DFT results

- chalcopyrite silver indium sulfide (I$\bar{4}$2d): HSE06@PBE calculated band-gap energy 1.37 eV; vs expt.: band gap = 1.9 eV (chalcopyrite, 298 K, low-temperature form)
- CsAu (cesium auride) (Pm$\bar{3}$m), -2.4% equibiaxial strain in (110): HSE06@PBE calculated band-gap energy 0.92 eV; vs expt.: unstrained CsAu (CsCl type, Pm-3m): optical gap = 2.6 eV (298 K)
- galena (PbS) (Fm-3m): HSE06 calculated band-gap energy 0.79 eV; vs expt.: band gap = 0.42 eV (NaCl type)
- Sr(OH)F (strontium hydroxyfluoride) (Cm): DD-r²SCANH with spin-orbit coupling calculated band-gap energy 8.99 eV
- Ni4MgPb (P-6m2), at 10 GPa: PBE calculated band-gap energy 0.00 eV
- ScInGeSiO$_{7}$ (P1): MS2 calculated band-gap energy 3.74 eV
- 2H-WSe2 (P63/mmc), +4.5% biaxial strain in the (0001) plane: HSE06@PBE calculated band-gap energy 1.06 eV; vs expt.: unstrained WSe2 (2H, P63/mmc): band gap = 1.3 eV (time-resolved ARPES)
- Li$_{2}$Pd$_{3}$O$_{7}$ (C2/m): DD-r²SCANH with spin-orbit coupling calculated band-gap energy 2.63 eV
- Na5Fe3O8 (P43212): r²SCAN+U calculated band-gap energy 0.71 eV
- Ba$_{2}$YO$_{3}$Cl (P4/nmm): HSE06 calculated band-gap energy 4.93 eV
- Li3As (P63/mmc): HSE06 calculated band-gap energy 1.17 eV
- InIO$_{5}$ (C2/m): HSE06+D3 calculated band-gap energy 3.53 eV
- Ca$_{3}$CdN (Pm$\bar{3}$m): r2SCAN calculated band-gap energy 0.42 eV
- Ag$_{2}$HgGeSe$_{4}$ (Pmn2$_{1}$): HSE06 calculated band-gap energy 0.58 eV
- LiAgI$_{2}$ (I4$_{1}$/amd): HSE06 calculated band-gap energy 2.47 eV
- Ba$_{2}$SrSn$_{3}$O$_{9}$ (Pm), lattice fixed to that of Ba$_{2}$SrTi$_{3}$O$_{9}$: HSEsol calculated band-gap energy 3.29 eV
- GaSnGeP (R3m): HSE06 calculated band-gap energy 0.16 eV
- Ga(NH$_{3}$)F$_{3}$ (Aem2): HSE06 calculated band-gap energy 7.68 eV
- α-tin monoxide (P4/nmm): HSE06 calculated band-gap energy 0.44 eV; vs expt.: band gap = 0.7 eV
- GaSiS (R$\bar{3}$m): HSE06 calculated band-gap energy 1.79 eV
- KScO2 (R-3m): PBE calculated band-gap energy 3.66 eV
- (001) alpha-magnesium hydride surface (P4$_{2}$/mnm), thickness t = 9.0 Å: r2SCAN calculated band-gap energy 4.01 eV
- zuktamrurite (iron diphosphide): GW (G₀W₀@PBEsol) calculated band-gap energy 0.53 eV; vs expt.: band gap = 0.4 eV (C18)
- Mg$_{2}$Tl (P$\bar{6}$2m): r2SCAN calculated band-gap energy 0.00 eV